Calculated properties

According to DFT (r2SCAN), fcc aluminum(1 1 0) has an electron work function of 4.0 eV. Measurements on it find a work function of 4.06 eV (fcc, (110) face).
At the r2SCAN+rVV10 level, LaSb3 (space group Pm-3m) shows a C_abs/V of a small sphere in water (400–700 nm) of 12 μm²/μm³ and a C_abs/V of a small sphere in water (700–1350 nm) of 3.7 μm²/μm³.
At the DFT (r2SCAN) level, GaZn2Ag3 (space group Cmcm) shows a Re εr at 633 nm wavelength of -24 and an ε″(633 nm) of 21.
According to DFT (r2SCAN), LaMg2Ag2 (space group I4/mmm) has an electric field gradient Vzz at La of 3.15 ×10²¹ V/m², an EFG asymmetry (La) of 0.00, a La quadrupolar coupling constant CQ (absolute value) of 15.7 MHz, a highest nuclear quadrupole resonance frequency of lanthanum of 3.36 MHz, an electric field gradient Vzz at Mg of -0.80 ×10²¹ V/m² and an EFG asymmetry (Mg) of 0.00.
According to DFT (r2SCAN), Na4TlIn3O8 (space group R-3m) (at 300 K) has a heat-carrier mean free path (median) of 41 nm, a median heat-carrier speed of 2.9 km s⁻¹ and a median τph (heat carriers) of 13 ps.
According to r2SCAN with spin–orbit coupling, Sr6P3N (space group R-3) (remark: The undoped crystal's own electrons and holes change the coefficient by 10 μV/K or more up to 10¹⁸ per cm³ at 900 K, and the second set's often at heavier doping and lower temperature too. Those values hang on the gap, and on giving electrons and holes the same relaxation time. r2SCAN usually makes a gap too narrow; The holes are so heavy that they may hop rather than move in bands, which the calculation assumes) has an undoped a-axis Seebeck coefficient at 900 K of -632 μV K⁻¹ and a c-axis Seebeck coefficient αc (undoped, T = 900 K) of -656 μV K⁻¹.
According to MACE-MPA-0 (machine-learned potential), Al2Ru5Ta2Ti (space group P4/mmm) has a C44 of 93.94 GPa, a Poisson's ratio νH in the Hill approximation of 0.304, a longitudinal wave velocity of the polycrystalline aggregate of 5.726 km s⁻¹, a polycrystalline transverse sound velocity of 3.040 km s⁻¹ and a θD from elastic constants of 412.4 K.
At the r2SCAN+rVV10 level, BaAg2SiTeSe3 (space group P1) shows an elastic constant C45 of 1.8 GPa, an elastic constant C46 of 1.1 GPa and an elastic constant C56 of -4.7 GPa.
At the GW (G0W0 from r2SCAN) level, dysprosium oxysulfate (space group C2/c) (remark: 4f levels left out) shows a calculated electronic band gap of 8.2 eV.
At the r2SCAN with HSE06 band edges level, Al vacancy in ScAlCO (space group P63mc) (in the growth that favours it most) (remark: further charges may be stable) shows a midgap formation energy of 5.14 eV.
At the DFT (r2SCAN) level, In2ZrMg (space group P4/mmm) shows a ρ × λ (worst axis) of 18.5 ×10⁻¹⁶ Ω m².
At the r2SCAN+rVV10 with HSE06 band edges level, Si vacancy in Ba2SiSe4 (space group P21/m) shows a (2+/+) double donor level above the valence band of 0.40 eV, a (2+/+) double donor level below the conduction band of 2.85 eV, a (+/0) donor level above the valence band of 0.85 eV, a (+/0) donor level below the conduction band of 2.40 eV, a (0/2-) transition level above the valence band of 1.35 eV and a (0/2-) transition level below the conduction band of 1.90 eV.
At the r2SCAN+rVV10 with HSE06 band edges level, a C-for-O substitution in alpha-stannous oxide (space group P4/nmm) (defect formation energy minimized over growth conditions) (remark: further charges may be stable) shows a defect formation energy of the -1 charge state for EF at the valence band edge of 3.51 eV and a defect formation energy of the -2 charge state for EF at the valence band edge of 3.70 eV.
According to hybrid DFT (HSE06), neutral O in an interstitial position in Al6Y (space group P4/nbm) (28-atom supercell) has a density of states N(E) averaged over approximately EF ± 0.4 eV of 0.219 states/eV per atom.
At the DFT (r2SCAN) level, the (001) surface of HfTaZnGa4Ge (space group P2) shows a surface energy σ of 1.3 J/m^2.
According to DFT (r2SCAN), InAu2Y2 (space group P4/mbm) has an energy below which phonons contribute half of the electrical resistivity at 77 K of 7.2 meV.
According to DFT-PBEsol, Al4GaInN3P3 (space group Cm) (+3% uniaxial strain parallel to [100]) has an atomic volume of 16 Å³ per atom.
At the r2SCAN with HSE06 band edges level, an O-for-P substitution in boron subphosphide (space group R-3m) shows a no. of unpaired e⁻ (charge +1) of 0.00, a no. of unpaired e⁻ (charge 0) of 1 and a no. of unpaired e⁻ (charge -1) of 0.00.
According to r2SCAN with HSE06 band edges, Si vacancy in CaTiSiO5 (space group C2/c) (in the growth that favours it most) (remark: further charges may be stable) has a midgap formation energy of 4.40 eV.
At the DFT (r2SCAN) level, PtCoVNb (space group Pmmm) shows a Re εr at 633 nm wavelength of -2.2 and an ε″(633 nm) of 28.
At the optPBE-vdW level, Sc2SiGeSe6 (space group R3) shows an atomic volume of 26 Å³ per atom.
At the DFT (r2SCAN) level, GaPtCu2 (space group P21/m) shows a plasma frequency ωp of 5.30 eV, a vF,rms of 7.43 ×10⁵ m/s, a ρλ of 14.1 ×10⁻¹⁶ Ω m², a plasma frequency along the direction where it is lowest of 4.33 eV, a highest plasma frequency ωp in any direction of 5.88 eV and a resistivity scaling figure of merit ρλ for the best axis of 12.3 ×10⁻¹⁶ Ω m².
At the r2SCAN with spin–orbit coupling level, Na2CdThS4 (space group P2/m) shows a spin-orbit-induced spin splitting in the valence band of 0.00 meV, a k-linear spin-splitting coefficient of the valence band of 0.00 eV Å, a conduction-band spin splitting of 0.00 meV and a linear spin-splitting coefficient of the conduction band of 0.00 eV Å.
According to PET-OMAD-S (machine-learned potential), B2 PdCa (remark: without LO-TO splitting) has a highest phonon wavenumber at q = 0 (without LO–TO splitting) of 163 1/cm.
At the hybrid DFT (HSE06) level, cubic CaZrO3 (space group Pm-3m) shows a calculated electronic band gap of 4.9 eV.
At the r2SCAN+U level, Mn24Si8O32ClF15 (space group P1) shows a bulk modulus B of 114 GPa.
At the DFT (r2SCAN) level, B1 holmium mononitride shows a bulk modulus B of 179 GPa.
According to DFT (r2SCAN), a dilute Zn solute in Ti2AlN (space group P63/mmc) (remark: it replaces Al; with a chemical potential of -0.78 eV for the replaced atom) has a dissolution energy from the elemental solute of -0.20 eV.
At the DFT (r2SCAN) level, TbBi2O4Br (space group P4/mmm) shows a phonon cutoff frequency of 578 1/cm, a DOS-weighted average phonon frequency ωav of 251 1/cm, a first-moment Debye temperature of 482 K, a largest gap in the phonon spectrum of 0 1/cm, a ZPVE of 46.7 meV per atom and a specific isochoric heat capacity cv at T = 298 K of 0.237 J g⁻¹ K⁻¹.
According to r2SCAN+rVV10, melt-quenched amorphous Sn-In-Ga-O (cation ratio Sn:In:Ga = 69:19:12) (remark: a learned potential made the glass) has a ⟨Z*⟩ of Ga of 3.10 e, a ⟨Z*⟩ of In of 3.39 e, a ⟨Z*⟩ of O of -2.08 e and a ⟨Z*⟩ of Sn of 4.10 e.
At the DFT (r2SCAN) level, Co6Mn5Ge (space group Immm) shows an elastic constant C44 of 158 GPa, an elastic constant C55 of 81.3 GPa and an elastic constant C66 of 158 GPa.
At the r2SCAN with spin–orbit coupling level, electron transport in Sn3SrTe4 (space group P4/mmm) (remark: The undoped crystal's own electrons and holes change the coefficient by 10 μV/K or more up to 10¹⁹ per cm³ at 600 K and up to 10¹⁹ at 900 K, and the second set's often at heavier doping and lower temperature too. Those values, of which some even have their sign reversed, hang on the gap, and on giving electrons and holes the same relaxation time. r2SCAN usually makes a gap too narrow. HSE06 gives these bands a gap of 0.29 eV) shows a thermopower at 600 K for a doping level of 1e+18 cm⁻³ of -22 μV K⁻¹, a thermopower at 600 K for a doping level of 1e+19 cm⁻³ of -221 μV K⁻¹, a thermopower at 600 K for a doping level of 1e+20 cm⁻³ of -148 μV K⁻¹ and a thermopower at 600 K for a doping level of 1e+21 cm⁻³ of -95 μV K⁻¹.